Computed values

Mn2VGa [P4/mmm]; r2SCAN; formation energy: -0.29 eV/atom
Rh₂PdTe₄ [#12]; r2SCAN; states at the Fermi level per eV per atom of its element (Pd 4d): 0.50; states at the Fermi level per eV per atom of its element (Rh 4d): 0.38; states at the Fermi level per eV per atom of its element (Te 5s): 0.039; states at the Fermi level per eV per atom of its element (Te 5p): 0.42
SrCa5Te6 [C2/m], at 600 K; r2SCAN+rVV10; cubic forces at classical thermal displacements percent of harmonic: 28; four phonon percent of heat carrying phonons scattering: 16
Sn₄Pt [#68], uniaxial strain ε = -0.5% along [100]; HSE06; computed band gap: 0.00 eV [measured: unstrained Sn4Pt (orthorhombic Sn4Pt type, Ccce): band gap = 0 eV (metallic, no gap)]
CTe₂ [#136]; r2SCAN-L (remark: doubtful); electron effective mass: 0.90 m_e
V₂GaO₆ [#14], double counting: following, bands: r2scan, kelvin: 600; r2SCAN+DMFT at 600 K; magnetic ions' share of the states at the poorer edge of the gap by DMFT, taken as 0 if there is no gap or a wide band sets it: 0.00 %
AlInMgS₄ [#82], absolute temperature 600 K; r2SCAN; lattice thermal conductivity: 3.6 W/(m K); isotopically pure lattice thermal conductivity: 3.6 W/(m K); lattice thermal conductivity in 100 nm grains: 2.2 W/(m K); lattice thermal diffusivity: 2.2 mm²/s; isochoric heat capacity: 1.66 MJ/(m³ K); heat capacity weighted anharmonic linewidth percent of frequency: 2.6
MnCd₂Rb₃Br₉ [#164]; r2SCAN+U+rVV10 shifted to the HSE06 gap; refractive index at long wavelengths: 1.89; electronic permittivity: 3.56; refractive index at 589 nm: 1.95; birefringence at long wavelengths: 0.001; birefringence at 589 nm: 0.002; onset of direct absorption at 1 per μm: 3.07 eV
Ag₂ErTbSe₄ [#35]; r2SCAN; electron density of states mass: 0.44 m_e; effective density of conduction states at 300 K: 7.4e+18 per cm³; distance to the next conduction band: 0.23 eV; hole mass: 0.59 m_e; hole density of states mass: 0.57 m_e; effective density of valence states at 300 K: 1.1e+19 per cm³
Sc2TaRu3 [Cmmm]; r2SCAN; unscreened plasma energy of free electrons: 5.23 eV; least unscreened plasma energy over polarisations: 4.67 eV; lowest plasmon: 12.16 eV; sunlight absorbed by an opaque piece: 46 %; daylight through a 10 nm film: 20 %; width of hyperbolic range: 0.00 eV
C₈H₁₂N₆NiO₂S₂ [#14]; HSE06; computed least direct gap: 5.31 eV
CuIrRh₂ [#123]; r2SCAN; formation energy: 0.01 eV/atom